compound & symmetry & system & method & remark & result & expt. \\
\hline
kilchoanite (Ca₃Si₂O₇) & - & holes & HSE06 + spin-orbit coupling & The holes are so heavy that they may hop rather than move in bands, which the calculation assumes & Seebeck coefficient at 600 K and a carrier concentration of 1e+18 cm⁻³ 804 μV/K; Seebeck coefficient at 600 K and a carrier concentration of 1e+19 cm⁻³ 605 μV/K; Seebeck coefficient at 600 K and a carrier concentration of 1e+20 cm⁻³ 407 μV/K; Seebeck coefficient at 600 K and a carrier concentration of 1e+21 cm⁻³ 211 μV/K & - \\
alpha-Zr₂O(PO₄)₂ & - & temp. 600 K & r²SCAN & - & third-order anharmonic force in classically sampled thermal configurations as a percent of the harmonic force 18; 4ph percentage of the scattering rate of heat-carrying modes 28; 100 × κC/(κP + κC) 26 & - \\
CaLa₂InN & P4/mmm & - & HSE & - & lowest zone-centre optic mode frequency (negative when imaginary) 49.13 cm^-1 & - \\
BaCa₂PBi & P4mm & - & GGA-PBEsol & - & mean atomic volume 37 Å^3/atom & - \\
demicheleite-(Cl) (BiSCl) & - & - & r²SCAN+rVV10 & - & mean atomic volume 26 Å^3/atom & volume = 25.33 Å³/atom (diffraction) \\
ZrGeTe & P4/nmm & - & HSE06 + spin-orbit coupling & - & 300 K conductivity-to-relaxation-time ratio (undoped) 260 ×10¹⁸ per Ω m s; 600 K conductivity-to-relaxation-time ratio (undoped) 250 ×10¹⁸ per Ω m s; 900 K conductivity-to-relaxation-time ratio (undoped) 250 ×10¹⁸ per Ω m s & - \\
La₃(BO₃)S₃ & P1̄ & - & r²SCAN & - & La root mean square displacement (1D RMSD) at 0 K 0.035 Å; B root mean square displacement (1D RMSD) at 0 K 0.054 Å; O root mean square displacement (1D RMSD) at 0 K 0.061 Å; S root mean square displacement (1D RMSD) at 0 K 0.052 Å & - \\
Ba₂Ag₂AsP & P6̄m2 & - & HSE06 + spin-orbit coupling & - & a-axis electrical conductivity per relaxation time σ/τ of the undoped material at 600 K 0.0067 ×10¹⁸ per Ω m s; a-axis electrical conductivity per relaxation time σ/τ of the undoped material at 900 K 0.15 ×10¹⁸ per Ω m s; intrinsic σ/τ along c at 600 K 0.0014 ×10¹⁸ per Ω m s; intrinsic σ/τ along c at 900 K 0.028 ×10¹⁸ per Ω m s & - \\
Cs2Li3I5 & C2/m & electrons & r²SCAN + spin-orbit coupling & - & Seebeck coefficient at 600 K and a carrier concentration of 1e+18 cm⁻³ -557 μV/K; Seebeck coefficient at 600 K and a carrier concentration of 1e+19 cm⁻³ -360 μV/K; Seebeck coefficient at 600 K and a carrier concentration of 1e+20 cm⁻³ -173 μV/K; Seebeck coefficient at 600 K and a carrier concentration of 1e+21 cm⁻³ -42 μV/K & - \\
Cr₂CoIr₉ & P4/mmm & - & r²SCAN & - & mean atomic volume 14 Å^3/atom & - \\
Rb₂BiCu₃F₁₂ & R3̄m & - & r²SCAN & - & magnetic moment 0.2 μB/atom & - \\
L10 Ni₂FeGa & - & - & r²SCAN & - & volume dependence of the magnetic moment, ∂ln m/∂ln V 1.03; bulk modulus B 178 GPa & - \\
Ni5Sn & Cmmm & +1% biaxial strain in the (001) plane & r²SCAN & - & mean atomic volume 12 Å^3/atom & - \\
TaRuRhCu & F4̄3m & - & r²SCAN & - & imaginary part of the interband dielectric function at 3 eV 21; imaginary part of the interband dielectric function at 5 eV 10 & - \\
Tb & R3̄m & - & r²SCAN & - & stiffness coefficient c11 78.3 GPa; stiffness coefficient c12 24.2 GPa; stiffness coefficient c13 16.3 GPa; stiffness coefficient c33 84.0 GPa; stiffness coefficient c44 23.6 GPa; stiffness coefficient c14 4.6 GPa & - \\
B₂AsSb & R3m & in the B₂PSb lattice & HSE & - & calculated Eg 1.1 eV & - \\